Calculated properties

tetragonal Mn2NbSb in No. 139 | r²SCAN | formation enthalpy -0.05 eV/atom
Hf2ZrVN4 in P3m1, on the lattice of Hf2ZrTaN4 | r²SCAN | ab-plane electron-phonon resistivity at 300 K 159.7 μΩ·cm | phonon resistivity ρph parallel to c at T = 300 K 72.61 μΩ·cm | electron-phonon coupling strength λ 0.873 | mean free path le of conduction electrons at 300 K 1.801 nm
trigonal MnNiCl6 in No. 162 | PBEsol+SOC | calculated band gap 0.63 eV
cubic Mg4P6N12Te in No. 217 | r²SCAN | dimensionless Fröhlich coupling strength for electrons 1.09 | polaronic binding energy of a conduction electron 101 meV | polaron-renormalized electron effective mass 0.53 m0 | hole polaron coupling constant (Froehlich alpha) 2.32 | polaron binding energy for holes 218 meV | h⁺ polaron eff. mass 3.3 m0
A-type lanthanum oxide, v_O–Hf_La center | HSE06 | binding energy of the complex (positive = bound) for Fermi level in the middle of the gap 0.61 eV
cubic YMgRhAu in No. 216 | r²SCAN | unscreened intraband plasma energy 6.47 eV | energy of the lowest plasmon mode 12.34 eV | quasi-static Q_LSPR (−ε1/ε2) at 633 nm 0.76 | solar absorptance of an opaque sample 30 % | luminous transmittance T_lum for a 10 nm thin film 43 % | mean ε2 over 800–2500 nm (interband only, no Drude term) 18
tetragonal LaNiGeN in No. 129, (100) face, 3.8-Å-thick slab | PBEsol+DMFT | largest screened d-shell local moment in the paramagnetic phase 0.039 Bohr magnetons | largest instantaneous d-shell magnetic moment 0.974 Bohr magnetons | quasi-particle mass in units of the bare band mass 1.124
monoclinic PdGeO4 in No. 12 | r2SCAN+rVV10 | mdh* 4.2 m0 | effective density of states at the valence band edge at 300 K 2.1e+20 cm^-3 | energy separation between the two highest valence bands 0.38 eV
amorphous ZrO2–largely disordered Tc3Ba interface, with 7 interfacial O atoms per nm² | r2SCAN with HSE06 band edges (remark: a learned potential made the glass; doubtful) | hole injection barrier 4.199 eV
Pa3P4 in I-43d | r²SCAN | D(EF) with spin-orbit interaction 1.42 per eV per atom
tetragonal La2Zn5Al3 in No. 115 | r²SCAN | atomic volume 19.9 Å3/atom
perfluoronaphthalene (C10F8), external pressure of 1 GPa | HSE06+D3(BJ) | atomic volume 11.7 Å3/atom [lab value: C10F8 (P21/c) at ambient pressure: volume 11.76 Å³/atom (100 K, diffraction)]